Computed values

When InPO4·H2O (P-1) is measured, the volume is 10.28 Å³/atom (diffraction). Calculations on InPO4·H2O [P-1, #2] with the RPA on the volume (on r²SCAN's orbitals) yield a RPA equilibrium volume of 10.19 Å³/atom.